{"compound": "InSb₂O₄Br", "space_group": "P4/mmm", "method": "r²SCANh", "calculated E_g (direct) [eV]": 2.634}
{"compound": "VFeSb", "space_group": "F4̄3m", "system": "+0.5% uniaxial strain along [001]", "method": "PBEsol0", "calculated E_g (direct) [eV]": 2.777}
{"compound": "InGaTe₂", "space_group": "P3m1", "system": "-1.2% biaxial strain in the (0001) plane", "method": "r²SCAN+rVV10", "calculated E_g (direct) [eV]": 0.861}
{"compound": "orthorhombic InVO₄", "method": "DFT-HSE06", "calculated E_g (direct) [eV]": 4.712}
{"compound": "Ga₂Al₂NAs₃", "space_group": "P4̄m2", "method": "DFT-HSE06", "calculated E_g (direct) [eV]": 1.175}
{"compound": "C₂H₆Hg₂O₆S₂", "space_group": "C2/c", "system": "at 3 GPa", "method": "r²SCAN+D4", "calculated E_g (direct) [eV]": 3.517}
{"compound": "Sc₃InN₄", "space_group": "C2/c", "system": "+3% biaxial strain in the (001) plane", "method": "DFT-HSE06", "calculated E_g (direct) [eV]": 2.028}
{"compound": "SiGe", "space_group": "Imm2", "method": "GW (G₀W₀@r²SCAN)", "calculated E_g (direct) [eV]": 0.925}
{"compound": "Li₂MgSiS₂Te₂", "space_group": "C2", "method": "DFT-HSE06", "calculated E_g (direct) [eV]": 3.095}
{"compound": "Tl₂ICl", "space_group": "Amm2", "method": "DFT (LDA)", "calculated E_g (direct) [eV]": 1.572}
{"compound": "SnS₂", "space_group": "Pnnm", "method": "r²SCANh", "calculated E_g (direct) [eV]": 1.062, "experiment": "SnS2 (CdI2 type, P-3m1): smallest direct gap 2.88 eV (single crystal, forbidden direct transitions, optical absorption)"}
{"compound": "SrLa₂Nb₂O₉", "space_group": "I4/mmm", "method": "DFT-HSE06", "calculated E_g (direct) [eV]": 3.261}
{"compound": "LaPS", "space_group": "Pnma", "system": "+1.5% uniaxial strain along [100]", "method": "r²SCANh", "calculated E_g (direct) [eV]": 1.328}
{"compound": "LaFBrI", "space_group": "R3m", "method": "HSE06+D3", "calculated E_g (direct) [eV]": 4.102}
{"compound": "CaPdF₆", "space_group": "Fm3̄m", "method": "DFT-HSE06", "calculated E_g (direct) [eV]": 4.340}
{"compound": "double perovskite Ba2YSbO6", "space_group": "Fm-3m", "method": "DFT-HSE06", "calculated E_g (direct) [eV]": 5.755}
{"compound": "Sr3MgFe2O9", "space_group": "P-3m1", "system": "-1.5% biaxial strain in the (0001) plane", "method": "SOGGA11", "calculated E_g (direct) [eV]": 0.606}
{"compound": "NaLiMoO₄", "space_group": "I4̄", "method": "DD-RSH-CAM", "calculated E_g (direct) [eV]": 9.084}
{"compound": "Be₃Zn₂SeTe₄", "space_group": "R3m", "system": "-1.5% uniaxial strain along [11-20]", "method": "DFT-PBEsol", "calculated E_g (direct) [eV]": 1.110}
{"compound": "C₁₄H₄S₁₂", "space_group": "P1̄", "method": "SG4", "calculated E_g (direct) [eV]": 1.043}
{"compound": "AsSeBr", "space_group": "P2₁/m", "method": "rVV10", "calculated E_g (direct) [eV]": 1.097}
{"compound": "NaTaOCl₄", "space_group": "C2", "system": "-2.4% biaxial strain in the (100) plane", "method": "MS-PBEl", "calculated E_g (direct) [eV]": 2.999}
{"compound": "zinc blende GaSb", "system": "+3.6% shear strain between [001] and [110]", "method": "DFT-HSE06", "calculated E_g (direct) [eV]": 0.664, "experiment": "unstrained GaSb (F-43m): band gap 0.8 eV (80 K, optical absorption edge)"}
{"compound": "Mg₂HfO₄", "space_group": "C2/m", "method": "DFT (LDA)", "calculated E_g (direct) [eV]": 3.825}
{"compound": "C₅H₅FBrN", "space_group": "P2₁/m", "method": "HSE06+D3", "calculated E_g (direct) [eV]": 3.605}
{"compound": "wurtzite GaAs", "system": "-1% biaxial strain in the (11-20) plane", "method": "DFT-HSE06", "calculated E_g (direct) [eV]": 1.384, "experiment": "unstrained GaAs (zincblende, F-43m): band gap 1.42 eV (300 K, spectroscopic ellipsometry)"}
{"compound": "SrPbCdO₂Br₂", "space_group": "Cm", "method": "HSEsol", "calculated E_g (direct) [eV]": 3.785, "directionally averaged hole effective mass (harmonic mean) [m0]": 1.441, "polycrystalline shear modulus in the Voigt-Reuss-Hill approximation [GPa]": 19.09, "modulus of elasticity (Hill average) [GPa]": 49.66, "ν (Hill average)": 0.301, "polycrystalline longitudinal sound velocity [km s⁻¹]": 3.249}
{"compound": "Sr₂AuSb", "space_group": "Fm3̄m", "method": "DFT-HSE06", "calculated E_g (direct) [eV]": 0.971}
{"compound": "BiMoN3", "space_group": "Ama2", "method": "DFT (LDA)", "calculated E_g (direct) [eV]": 1.089}
{"compound": "BaCaZnTe₃", "space_group": "Cmcm", "system": "+4.5% shear strain between [001] and [100]", "method": "DD-PBE0", "calculated E_g (direct) [eV]": 2.434}
{"compound": "OCl₂", "space_group": "I4₁/amd", "system": "at 0.5 GPa", "method": "HSEsol", "calculated E_g (direct) [eV]": 3.066}
{"compound": "A-type La₂O₃", "method": "DFT-r2SCAN", "calculated E_g (direct) [eV]": 4.346, "experiment": "La2O3 (C-form, Ia-3): optical gap 5.6 eV (film, onset of strong absorption, UV absorption edge)"}